Simulation summary

Calculations on C30H26Co3O16 (P-1, No. 2) with r2SCAN+rVV10 shifted to the HSE06 gap yield a 589 nm refractive index along an indicatrix axis inclined at 49° to b of 1.67, a refractive index at 589 nm for light polarized at 5° to a of 1.81 and a principal refractive index at 589 nm (axis inclined 35° to c) of 1.85.

Calculations on CsMnBr3 (P63/mmc) with r2SCAN+U+rVV10 yield a mean Bader effective charge QB of Cs of 0.86 e, a mean Bader effective charge QB of Mn of 1.34 e and a mean Bader effective charge QB of Br of -0.73 e.

With PBEsol, we obtain for Nb2Fe (I4/mmm) a ΔEf of -0.01 eV/atom.

With r2SCAN+rVV10, we obtain for C2H4Ba2F2O6S2 (P21/c) a volume per atom of 12.8 Å^3/atom. Measurements on it find a volume of 12.99 Å³/atom (150 K, diffraction).